Au3In2Ag (C2/m)
functional: r2SCAN
mean density of states in a window of roughly ±0.2 eV centred on EF: 0.264 states/eV per atom

BiCuSe2 (Pnma)
functional: r²SCAN+rVV10
D_calc: 7.28 g/cc
ΔE vs. competing phases: 26 meV per atom
cohesive energy: 3.33 eV per atom

LaB2N3 (Cm)
functional: r2SCAN
electronic part of the relative permittivity (εel): 5.53
lowest optical phonon frequency at Γ: 196 cm⁻¹
highest Γ-point phonon frequency including LO–TO splitting: 1343 cm⁻¹

KLaPdO3 (C2/m)
functional: r²SCAN, of the electrons alone
refractive index anisotropy (Δn): 0.518
refractive index: 2.275

CsAs4O6F (C2/m)
functional: r²SCAN+rVV10
D_calc: 4.30 g/cc
ΔE vs. competing phases: 11 meV per atom
cohesive energy: 4.14 eV per atom

BaPd12B4 (Im-3)
functional: r2SCAN
magnetic moment: 0.00 μB per atom

Na3SbS4 (I-43m)
functional: HSE06
magnetic moment: 0.00 μB per atom

MoTcTe2 (P-6)
functional: r²SCAN+rVV10
remark: the magnetic order is undecided
site magnetic moment (max.): 0.26 μB
magnetization: 0.00 T
absolute DOS spin polarization at EF: 0.0 %
energy advantage of parallel spin alignment over the best alternative arrangement: -1 meV per magnetic atom

W3MoTe8 (P-6m2), +3% biaxial strain in (0001), no Poisson relaxation
functional: LDA
computed smallest valence-to-conduction band gap at the same k-point: 0.699 eV

Ba3CaSe4 (P-3m1)
functional: r2SCAN
D_calc: 4.65 g/cc
ΔE vs. competing phases: 94 meV per atom
cohesive energy: 4.57 eV per atom

AgGaTe2 (I-42d)
functional: PET-OMAD-S (machine-learned potential)
volume: 30.0 Å³ per atom
experimental value: volume = 29.51 Å³/atom (diffraction)

RbB2F7 (Pc)
functional: r2SCAN
electronic part of the relative permittivity (εel): 1.79

Cs2AgMnTe4 (I-4m2)
functional: r²SCAN+rVV10
magnetic moment: 0.00 μB per atom

ErFe2B2 (I4/mmm)
functional: PBEsol
remark: 4f moments left out
site magnetic moment (max.): 0.68 μB
magnetization: 0.00 T
absolute DOS spin polarization at EF: 0.0 %
energy advantage of parallel spin alignment over the best alternative arrangement: -5 meV per magnetic atom

Zr4Ni4Sn3Sb (P-43m)
functional: r²SCAN with the coupling to phonons
r2SCAN Sommerfeld coefficient: 8.85 mJ/(mol K²)

Sr3MgGe2O8 (P21/c)
functional: r2SCAN
magnetic moment: 0.00 μB per atom

NaLi4F5 (I4/m)
functional: HSE06
computed Eg^dir: 10.60 eV

α-Sn, -3% biaxial strain in (001), no Poisson relaxation
functional: PBEsol
mean density of states in a window of roughly ±0.2 eV centred on EF: 0.046 states/eV per atom
strain energy Es: 21.91 meV per atom
half-trace of the in-plane stress tensor (compression negative): -3.171 GPa

rock salt NaBr (Fm-3m)
functional: a fit to the RPA's screening (on r²SCAN's bands)
screening parameter μ: 1.17 Å⁻¹

Sb5Te4 (C2/m), spin-unpolarized
functional: r2SCAN
volume: 33.9 Å³ per atom

Sr2Mn2O5 (Amm2)
functional: r²SCAN+U
volume: 13.5 Å³ per atom
experimental value: Sr2Mn2O5 (Pbam): volume = 12.58 Å³/atom (diffraction)

Al13Os4 (P-1)
functional: PBE
mean density of states in a window of roughly ±0.4 eV centred on EF: 0.254 states/eV per atom

CsBa2F5 (Imm2)
functional: HSE06
computed E_gap: 7.45 eV

double perovskite Sr2FeIrO6 (C2/m)
functional: r2SCAN
site magnetic moment (max.): 3.81 μB
magnetization: 0.67 T
absolute DOS spin polarization at EF: 100 %
energy advantage of parallel spin alignment over the best alternative arrangement: 26 meV per magnetic atom

ScGaO3 (R3c)
functional: MACE-MPA-0+D3(BJ) (machine-learned potential)
formation energy from the elements: -2.89 eV per atom

KAcTc2O6 (P4/mmm)
functional: r²SCAN+rVV10
site magnetic moment (max.): 1.46 μB
energy advantage of parallel spin alignment over the best alternative arrangement: -409 meV per magnetic atom

CdAlBiTe (R3m)
functional: r2SCAN
magnetic moment: 0.00 μB per atom

CaCP2 (R-3m)
functional: SevenNet-l3i5 (machine-learned potential)
remark: doubtful: it relaxed to a cell whose proportions differ from the given one's by over 8%
lowest Γ-point phonon frequency excluding acoustic modes (imaginary reported as negative): 122.9 cm⁻¹

BaGd2CoO5 (Immm)
functional: r²SCAN+U
computed E_gap: 2.35 eV

Ca2YTaO6 (P21/c)
functional: HSE06
magnetic moment: 0.00 μB per atom

Cs4MoO5 (I-4)
functional: r²SCAN+rVV10
D_calc: 4.32 g/cc
cohesive energy: 4.29 eV per atom

CrB-type VB (Cmcm), (010) surface
functional: r2SCAN
surface energy σ: 4.06 J m-2